{"compound": "Mg5Si2O8F2", "space_group": "P21/c", "method": "DFT (r2SCAN)", "single-crystal elastic constant C11 [GPa]": 211, "single-crystal elastic constant C12 [GPa]": 71.8, "single-crystal elastic constant C13 [GPa]": 75.7, "single-crystal elastic constant C22 [GPa]": 288, "single-crystal elastic constant C23 [GPa]": 69.0, "single-crystal elastic constant C33 [GPa]": 206}
{"compound": "CsRbPtH2", "space_group": "R3m, #160", "method": "r2SCAN+rVV10", "ab-plane effective electron mass [m_0]": 0.85, "effective electron mass in the c direction [m_0]": 0.60}
{"compound": "amorphous Si19.2Ba11.7Ge4.1B2.6O62.3", "method": "r2SCAN with HSE06's shift", "remark": "a learned potential made the glass", "calculated Tauc-plot optical bandgap [eV]": 5.777, "refractive index (633 nm)": 1.617}
{"compound": "BiHgO3", "space_group": "R-3c", "method": "DFT (r2SCAN)", "remark": "with spin-orbit coupling", "energy above the convex hull of competing phases [meV atom⁻¹]": 84}
{"compound": "TlPb2InBr6", "space_group": "R3", "method": "r2SCAN+rVV10", "occupation n_6s per Tl atom": 2.0, "VBM-referenced center of mass of the occupied Tl 6s partial DOS [eV]": -3.88, "occupation n_6p per Tl atom": 0.8, "occupation n_6s per Pb atom": 2.0, "VBM-referenced center of mass of the occupied Pb 6s partial DOS [eV]": -6.89, "occupation n_6p per Pb atom": 1.4}
{"compound": "Ag(100) grown on rhombohedral CuAlO2(01-12)", "method": "r2SCAN+rVV10", "remark": "this method failed a lab check: work of separation", "W_sep [J m-2]": 0.917}
{"compound": "K3LiSi4", "space_group": "Pnma, #62", "system": "at a temperature of 300 K", "method": "DFT (r2SCAN)", "wavenumber below which vibrational modes carry 50% of the heat current [cm⁻¹]": 35, "wavenumber below which vibrational modes carry 90% of the heat current [cm⁻¹]": 96}
{"compound": "Mg2Sb3As", "space_group": "C2, #5", "method": "DFT (PBEsol)", "K0 [GPa]": 33}
{"compound": "HfNi2ZnSb2", "space_group": "I-42d, #122", "method": "DFT (r2SCAN)", "absorption cross section per unit volume of a small sphere in water from 400 to 700 nm [μm²/μm³]": 8.9, "absorption cross section per unit volume of a small sphere in water from 700 to 1350 nm [μm²/μm³]": 2.4}
{"compound": "C15 CaAl2", "space_group": "Fd-3m", "method": "HSE06+D3", "G_iso [GPa]": 51.1, "isotropic Young's modulus [GPa]": 122, "isotropic Poisson's ratio": 0.189, "elastic modulus C11 [GPa]": 135, "elastic modulus C12 [GPa]": 30.2, "elastic modulus C13 [GPa]": 30.2, "lab value": "Young's modulus = 85.5 GPa (nanoindentation), C11 = 97 GPa"}
{"compound": "C7H5ClN2O2", "space_group": "P-1, #2", "method": "r2SCAN+rVV10 shifted to the HSE06 gap", "direct absorption onset at α = 1 μm⁻¹ [eV]": 3.34, "calculated excess of the optical onset over the energy gap [eV]": 0.27, "direct absorption onset at α = 10 μm⁻¹ [eV]": 3.59, "α at 589 nm (direct transitions only) [per μm]": 0.00, "photovoltaic efficiency limit of a 0.5 μm film from direct optical transitions [%]": 1.9}
{"compound": "Ag3GaAl", "space_group": "Cmcm", "method": "DFT (r2SCAN)", "Al quadrupolar coupling constant CQ (absolute value) [MHz]": 6.41, "highest zero-field quadrupole resonance frequency of the Al nuclei [MHz]": 1.82}
{"compound": "BaNdMn2O6", "space_group": "P4/mmm, #123", "method": "r2SCAN+U", "remark": "4f moments left out", "log-log slope of magnetic moment versus volume": 0.47, "modulus of hydrostatic compression [GPa]": 178}
{"compound": "GaPSSe3", "space_group": "P1, #1", "system": "biaxially strained by +1.5% in the (001) plane", "method": "DFT (PBEsol)", "lowest zone-center optical phonon frequency (negative if imaginary) [cm⁻¹]": 52.66, "direction-averaged optical dielectric constant": 7.259, "n∞ (orientational average)": 2.694}
{"compound": "Ce12Re5C15", "space_group": "P-62m, #189", "method": "DFT (r2SCAN)", "N(EF) [per eV per atom]": 0.68}
{"compound": "Sr2MgBiSb", "space_group": "Cmc2_1, #36", "system": "oxygen replacing bismuth (O(Bi))", "method": "r2SCAN+rVV10 with HSE06 band edges", "luminescence band width at 300 K for capture of a hole by the defect with charge 0 [eV]": 0.33}